DFT results

r2SCAN+rVV10 gives the P21/c Ag2SiS3 (001)/Fm-3m K2PtCl6 (100) interface an interfacial work of separation of 0.34 J/m², a shortest interfacial contact distance of 2.79 angstrom and an interface dipole potential of 1.40 eV. DFT-r2SCAN gives AgCu3 (Pmmm) a plasma frequency of 8.33 eV, a root-mean-square Fermi velocity of 11.1 ×10⁵ m/s, a ρλ of 8.06 ×10⁻¹⁶ Ω m², a lowest free-carrier plasma energy of 8.10 eV, a largest principal plasma frequency of 8.59 eV and a resistivity scaling figure of merit ρλ for the best axis of 7.71 ×10⁻¹⁶ Ω m². DFT-r2SCAN predicts that a neutral vacancy on the aluminum sublattice in Al3FeMn2 (P4/mmm) (Wyck. 2h, x/a = 0.5, y/b = 0.5, z/c = 0.17, Al-rich chemical potentials) (remark: ends as Fe on Al's site beside a vacancy of Fe) has a ΔEf without atomic relaxation of 2.59 eV and a net moment change of 1.3 μ_B. DFT-r2SCAN gives 57Fe Mössbauer spectroscopy of RuFeYP2 (I-4m2) an iron isomer shift referenced to α-Fe foil of 0.38 mm/s, a QS(Fe) of -0.31 mm/s, an EFG tensor eigenvalue Vzz for Fe of -1.87 ×10²¹ V/m² and a Fe-site field-gradient asymmetry parameter of 0.00. r2SCAN+U predicts that BiFePaO6 (Cmm2) has an average Bader volume of Bi of 15.1 Å^3, an average Bader volume of Fe of 8.1 Å^3, an average Bader volume of Pa of 15.9 Å^3 and an average Bader volume of O of 14.1 Å^3. DFT-r2SCAN gives the (0 1 0) face of Sn7Ni2Nd3 (Cmmm) (outermost layer NdSn, subsurface 2 Sn) a vacuum work function of 3.75 eV. DFT-PBEsol predicts that Co2FeScSb2 (Pmn21) has a formation energy of -0.36 eV per atom. DFT-r2SCAN gives AgYCaSe3 (C2/m) a shortest Ag–Se distance of 2.61 angstrom, a shortest Y–Se distance of 2.87 angstrom and a shortest Ca–Se distance of 3.03 angstrom. DFT-HSE06 predicts that rock-salt KCl (Fm-3m) has a calculated E_gap of 6.60 eV. In experiments on KCl (Fm-3m), the band gap is 8.5 eV. DFT-r2SCAN predicts that the (112) surface of Ba3Cu2O5 (Immm) (ending in Cu over O, from the bulk band edges) has a surface IP of 4.39 eV. r2SCAN+rVV10 predicts that C13H13NO2S (P21) has a N 2p electron count per atom (filled states) of 3.5, a DOS-weighted average of E − E_VBM over occupied N 2p states of -4.05 eV, a S 3p electron count per atom (filled states) of 3.8 and a DOS-weighted average of E − E_VBM over occupied S 3p states of -3.39 eV. DFT-r2SCAN predicts that Au2Sr2Ba (R-3) has a cell volume per atom of 34.8 Å3/atom. DFT-r2SCAN predicts that the (11-21) surface of Mg3PdAu2Ga3 (P-62m) (ending in half a plane of Pd over 2 Au) has a vacuum work function of 4.00 eV. r2SCAN+rVV10 gives PmLiTe2 (R-3m) a Pm 5d electron count per atom (filled states) of 1.9, a Te 5s electron count per atom (filled states) of 1.7, a DOS-weighted average of E − E_VBM over occupied Te 5s states of -10.38 eV, a Te 5p electron count per atom (filled states) of 4.8 and a DOS-weighted average of E − E_VBM over occupied Te 5p states of -1.96 eV. r2SCAN+U gives Cu2CeNaF8 (I422) a total magnetic moment per atom of 0.00 μB per atom. DFT-r2SCAN gives Mg3HfPd12 (P4/mmm) an average Bader volume of Mg of 5.4 Å^3, an average Bader volume of Hf of 12.2 Å^3 and an average Bader volume of Pd of 18.1 Å^3. DFT-r2SCAN predicts that HfPt5Ge (P4/mmm) has a Hf-site field-gradient asymmetry parameter of 0.00, an EFG tensor eigenvalue Vzz for Ge of 2.44 ×10²¹ V/m² and a Ge-site field-gradient asymmetry parameter of 0.00. DFT-r2SCAN predicts that Pt7RhNi4 (P-1) has a local magnetic moment on Rh of 0.68 μ_B. DFT-r2SCAN predicts that HfCoPdZn (F-43m) has a Neel temperature of 424 K, a mean-field ordering temperature of 561 K, a magnon energy bandwidth of 421 meV and a maximum magnon velocity v_max of 89 km/s. DFT-r2SCAN gives Ba2GaGe3 (Fmmm) a crystallographic density Dx of 5.58 g cm⁻³. r2SCAN + spin-orbit coupling predicts that holes in the valence band of ordered SiSe1.5S0.5 (Cm) has a maximum S²σ/τ at 300 K of 11 ×10¹⁰ W/(m K² s), a maximum S²σ/τ at 600 K of 23 ×10¹⁰ W/(m K² s) and a maximum S²σ/τ at 900 K of 31 ×10¹⁰ W/(m K² s). DFT-r2SCAN predicts that La8IrGa2 (C2/m) has a Ga 4s electron count per atom (filled states) of 1.2, a DOS-weighted average of E − EF over occupied Ga 4s states of -5.87 eV, a Ga 4p electron count per atom (filled states) of 2.1 and a DOS-weighted average of E − EF over occupied Ga 4p states of -1.38 eV. DFT-r2SCAN predicts that CaBe2Ge2-type Ni2NdAs2 has a plasma frequency of 3.91 eV, a root-mean-square Fermi velocity of 5.42 ×10⁵ m/s, a ρλ of 18.4 ×10⁻¹⁶ Ω m², a lowest free-carrier plasma energy of 3.09 eV, a largest principal plasma frequency of 4.26 eV and a resistivity scaling figure of merit ρλ for the best axis of 15.1 ×10⁻¹⁶ Ω m². r2SCAN+rVV10 gives CdBi2F12 (P-1) an effective mass of electrons in the layer plane of 0.83 m_e, a conduction-band density-of-states effective mass of 0.80 m_e, a CB effective density of states at 300 K of 1.8e+19 cm⁻³, a ΔE to next CB of 0.78 eV, an effective mass of a hole (m*h) of 14 m_e and an in-plane hole effective mass of 17 m_e. DFT-r2SCAN predicts that IrCoSrB2 (I-4m2) has a bulk elastic modulus of 106 GPa. DFT-HSE06 gives SnGaO2Cl (P21/m) a calculated smallest valence-to-conduction band separation at the same k-point of 4.03 eV, a calculated band-gap energy (incl. SOC) of 3.98 eV and a calculated min. direct gap (incl. SOC) of 4.01 eV. DFT-r2SCAN predicts that BiAc2HO (I-4m2) has a modulus of the hydrogen nuclear quadrupole coupling e²Qq/h of 0.0032 MHz and a highest pure quadrupole resonance frequency of hydrogen of 0.0024 MHz. DFT-HSE06 gives RuAu2Br6 (R-3) a maximum local spin moment of 0.831 μ_B. r2SCAN+rVV10 predicts that a-Si27.2La10.4B2.4O33N27 (remark: a learned potential made the glass) has an electronic dielectric constant of 3.57 and a static dielectric constant of 11.9. DFT-r2SCAN gives VW6Mo (Cmmm) a formation energy of -0.05 eV per atom. DFT-PBEsol predicts that CsCl-type SrO (external pressure of 10 GPa) has an effective mass of electrons of 0.46 m_e. As measured, SrO (Fm-3m) at ambient pressure has an electron mass of 0.77 m_e (polaron, Hall mobility). DFT-HSE06 predicts that Ca5Ru2N6 (C2/c) has a calculated E_gap of 0.34 eV.